compound; symmetry; system; functional; remark; result; expt.
Ga₄MnNi₅; No. 123; under 20 GPa; DFT-r2SCAN; -; "density of states within about 0.2 eV of the Fermi level 0.449 states/eV per atom; spin polarisation near the Fermi level -13.02 %; largest spin moment on one atom 3.672 μB"; -
Au₄CaIn₂; No. 139; biaxially strained by -1% in the (100) plane; TASK; -; density of states within about 0.2 eV of the Fermi level 0.240 states/eV per atom; -
L10 FePt; No. 123; -; r2SCAN+SOC; -; "density of states within about 0.2 eV of the Fermi level 0.620 states/eV per atom; largest spin moment on one atom 3.235 μB; largest orbital moment on one atom, in size 0.064 μB"; ordered moment 2.8 μB (for Fe, by neutron diffraction, on a bulk sample)
Co₂GaZr Heusler alloy; -; -; PBEsol+SOC; -; "density of states within about 0.2 eV of the Fermi level 0.486 states/eV per atom; largest spin moment on one atom 0.558 μB; largest orbital moment on one atom, in size 0.018 μB"; -
In2Al3P5; R-3m; -; DFT-PBEsol; -; density of states within about 0.2 eV of the Fermi level 0.423 states/eV per atom; -
MnFe2Pt2Pd; P4/mmm; -; AM05; -; "density of states within about 0.2 eV of the Fermi level 0.738 states/eV per atom; spin polarisation near the Fermi level -34.47 %; largest spin moment on one atom 3.529 μB"; -
Al₃Ga₂NiSc₃; No. 189; -; SCAN; -; density of states within about 0.2 eV of the Fermi level 0.284 states/eV per atom; -
PdS₆Ta₂; No. 12; biaxially strained by +1.5% in the (001) plane; rVV10; -; "density of states within about 0.2 eV of the Fermi level 0.102 states/eV per atom; energy relative to the unstrained cell 3.072 meV/atom; mean in-plane stress, positive in tension 1.656 GPa"; -
CuPbY; No. 186; -; DFT-HSE06; -; density of states within about 0.2 eV of the Fermi level 0.114 states/eV per atom; -
PScY₂; No. 166; -; HISS+SOC; -; "density of states within about 0.2 eV of the Fermi level 0.808 states/eV per atom; mean Fermi velocity 2.041 10⁵ m/s"; -
Y2Pt2Co; Immm; at 15 GPa; AM05; -; density of states within about 0.2 eV of the Fermi level 0.816 states/eV per atom; -
BOs; No. 187; -; DFT-r2SCAN; -; "density of states within about 0.2 eV of the Fermi level 0.239 states/eV per atom; mean Fermi velocity 7.981 10⁵ m/s; shear modulus (Hill average) 231.3 GPa; Young's modulus (Hill average) 576.6 GPa; elastic constant C11 667.8 GPa; elastic constant C12 215.1 GPa"; -
CuF₆Mo; No. 148; -; DFT-PBEsol; -; "density of states within about 0.2 eV of the Fermi level 0.758 states/eV per atom; spin polarisation near the Fermi level 100 %; largest spin moment on one atom 0.808 μB"; -
Pb2Si3C3; Pm; -; rVV10; -; density of states within about 0.2 eV of the Fermi level 0.290 states/eV per atom; -
CoMnO₆Y₂; No. 148; -; vdW-DF-cx; -; "density of states within about 0.2 eV of the Fermi level 0.198 states/eV per atom; spin polarisation near the Fermi level 88.38 %; largest spin moment on one atom 2.984 μB"; -
PdCuSn4; P4/mmm; -; vdW-DF3-opt1; -; density of states within about 0.2 eV of the Fermi level 0.364 states/eV per atom; -
PtAu4Ag4; I4/mmm; (001) surface, 8.2 Å film; DFT-PBEsol; doubtful: the k-mesh, or the interpolation on it, may be too coarse; density of states within about 0.2 eV of the Fermi level 0.309 states/eV per atom; -
AsGa₄Sb₃; No. 160; -; DFT-r2SCAN; -; density of states within about 0.2 eV of the Fermi level 0.026 states/eV per atom; -
BCo₂Fe (010); No. 62; d_slab = 16.3 Å; HISS; -; "density of states within about 0.2 eV of the Fermi level 0.198 states/eV per atom; spin polarisation near the Fermi level 0.90 %"; -
CuIrZr; No. 63; -; DFT (LDA); -; density of states within about 0.2 eV of the Fermi level 0.551 states/eV per atom; -
GeHfTi; No. 129; -; DFT (LDA); -; density of states within about 0.2 eV of the Fermi level 0.813 states/eV per atom; -
MnNb₅Rh₄; No. 123; -; r2SCAN+rVV10; -; density of states within about 0.2 eV of the Fermi level 0.739 states/eV per atom; -
Pb₃Se₄; No. 12; -; r2SCAN+rVV10; -; density of states within about 0.2 eV of the Fermi level 0.512 states/eV per atom; -
Al₆CoSr; No. 123; -; WC; -; density of states within about 0.2 eV of the Fermi level 0.416 states/eV per atom; -
IrMoO₆Ru; No. 156; under biaxial strain of +1% in the (0001) plane, other dimensions fixed; DFT-PBEsol; -; "density of states within about 0.2 eV of the Fermi level 0.279 states/eV per atom; spin polarisation near the Fermi level -1.60 %; largest spin moment on one atom 1.256 μB; energy relative to the unstrained cell 4.052 meV/atom; mean in-plane stress, positive in tension 6.684 GPa"; -
MoPd₂ (100); No. 63; d_slab = 4.1 Å; r2SCAN+SOC; -; density of states within about 0.2 eV of the Fermi level 1.235 states/eV per atom; -
AsS₄Sc₄; No. 87; -; DFT (LDA); -; density of states within about 0.2 eV of the Fermi level 0.296 states/eV per atom; -
AgAlAuY (110); No. 216; d_slab = 4.8 Å; optB88-vdW; doubtful; density of states within about 0.2 eV of the Fermi level 0.588 states/eV per atom; -
Ni5Cu; P-6m2; +1.5% biaxial strain in the (0001) plane, other dimensions held; DFT-r2SCAN; -; "density of states within about 0.2 eV of the Fermi level 1.185 states/eV per atom; spin polarisation near the Fermi level -74.80 %; largest spin moment on one atom 0.777 μB; orbital moment of the most magnetic element 0.054 μB; energy relative to the unstrained cell 6.740 meV/atom; mean in-plane stress, positive in tension 6.613 GPa"; -
HgPtTi; No. 129; +3.6% shear, axes [100] and [001]; rMS-RPBEl; -; "density of states within about 0.2 eV of the Fermi level 0.774 states/eV per atom; energy relative to the unstrained cell 2.467 meV/atom; shear stress 1.468 GPa"; -
C₃Hf₄N; No. 65; -; DFT-HSE06; -; density of states within about 0.2 eV of the Fermi level 0.122 states/eV per atom; -
AsGe₂PRu₄Sr₂; No. 38; biaxially strained by -1% in the (100) plane; HSEsol+SOC; -; "density of states within about 0.2 eV of the Fermi level 0.318 states/eV per atom; energy relative to the unstrained cell 2.555 meV/atom; mean in-plane stress, positive in tension -2.329 GPa"; -